According to r2SCAN+rVV10 shifted to the HSE06 gap, NaSrAs (space group #189) has a calculated E<sub>onset</sub> − E<sub>g</sub> of 0.16 eV, a direct absorption edge (α = 10 μm⁻¹) of 2.45 eV, an α at 589 nm (direct transitions only) of 4.2 per μm and a η<sub>max</sub> of an ideal 0.5 μm thick solar cell (direct transitions only) of 26.1 %.
At the r2SCAN, harmonic level, DyInO3 (space group Pnma) shows a r2SCAN wavenumber of the lowest Γ-point optical phonon (negative when imaginary) of 38 1/cm, a highest Γ-point phonon frequency without LO-TO splitting (r2SCAN) of 634 1/cm, a DFT (r2SCAN) frequency of the lowest-lying period-doubling lattice mode (imaginary taken as negative) of -24 1/cm, a r2SCAN most negative phonon frequency (0 if no imaginary modes) of -24 1/cm and a maximum phonon wavenumber at the r2SCAN level of 657 1/cm.
At the r2SCAN shifted to the HSE06 gap level, ordered Rb<sub>1.5</sub>Li<sub>0.5</sub>CrO<sub>4</sub> (space group #164) shows a direct absorption edge (α = 1 μm⁻¹) of 4.49 eV, a calculated E<sub>onset</sub> − E<sub>g</sub> of 0.02 eV, a direct absorption edge (α = 10 μm⁻¹) of 4.58 eV, an α at 589 nm (direct transitions only) of 0.00 per μm and a η<sub>max</sub> of an ideal 0.5 μm thick solar cell (direct transitions only) of 0.0 %.
According to r2SCAN+rVV10, Tl<sub>2</sub>PuTe<sub>3</sub> (space group #12) has a Pu-site μ<sub>spin</sub> magnitude (incl. SOC) of 4.45 Bohr magnetons.
According to r²SCAN, Al4SiO8 (space group C2/m) has an ion-clamped dielectric constant (r²SCAN) of 2.91.
At the PBEsol, with HSE06's band energies level, CdI2-type GeI<sub>2</sub> shows an acoustic scattering fraction of the p-type resistivity ρ<sub>ac</sub>/ρ (nearest 5%) of 15 %, a momentum scattering time of holes of 6 fs, a μ<sub>h</sub> along c (tetragonal, trigonal or hexagonal) of 13 cm²/(V s), a mobility of holes along the most favourable axis, computed using full matrix elements of 13 cm²/(V s), a magnitude of the Seebeck coefficient at a hole concentration of 10¹⁸ cm⁻³ in that model of 560 μV/K and a hole DOS effective mass from the HSE06 band structure of 1.45 m_e.
At the r2SCAN+rVV10 level, KSbTeSe (space group #156) shows a formation enthalpy of -0.7 eV/atom.
At the r²SCAN level, Fe2Co2Ni3 (space group C2/m) shows a NN Fe–Ni separation of 2.41 Å and a closest Co–Co contact distance of 2.43 Å.
At the MS0 level, Zr<sub>2</sub>FePtSbAs (space group #9) (remark: doubtful: it includes the strain energy of another functional's geometry) shows a formation enthalpy of -0.9 eV/atom.
According to r²SCAN, RuRh<sub>3</sub> (space group #221) has a Ru 4d partial density of states at the Fermi level per eV per Ru atom of 1.44 and a Rh 4d partial density of states at the Fermi level per eV per Rh atom of 0.97.
At the r2SCAN+U level, NiAsO<sub>4</sub>·H<sub>2</sub>O (space group #15) shows a formation enthalpy of -1.2 eV/atom.
At the rVV10 level, CoZnI<sub>3</sub>Br (space group #1) (remark: without LO-TO splitting) shows a highest-frequency Γ mode without LO–TO splitting of 226 1/cm.
According to r2SCAN+rVV10, SrSi<sub>6</sub>N<sub>8</sub>(010) [Imm2] on RuAl<sub>2</sub>(001) [Fddd] has a work of separation of 2.25 J/m2, a smallest cross-interface atomic separation of 1.90 Å and an interface dipole (ID) of 0.82 eV.
At the r2SCAN+rVV10 level, Cs<sub>2</sub>Cu<sub>2</sub>CdBr<sub>6</sub> (space group #12) shows a formation enthalpy of -1.2 eV/atom.
According to DFT-LDA, Zr<sub>4</sub>Cu<sub>3</sub>Ni<sub>5</sub>Sn<sub>4</sub> (space group #215) (lattice parameters set to Zr<sub>4</sub>Ni<sub>5</sub>Ag<sub>3</sub>Sn<sub>4</sub> values) has a calculated E<sub>g</sub> of 0.0 eV.
At the optB86b-vdW level, SrFe2As2 (space group I4/mmm) (remark: without LO-TO splitting) shows a highest-frequency Γ mode without LO–TO splitting of 293 1/cm. In experiments on SrFe2As2 (I4/mmm), the highest zone-centre phonon is 264 cm⁻¹ (tetragonal ThCr2Si2 type, 300 K, polarized Raman scattering).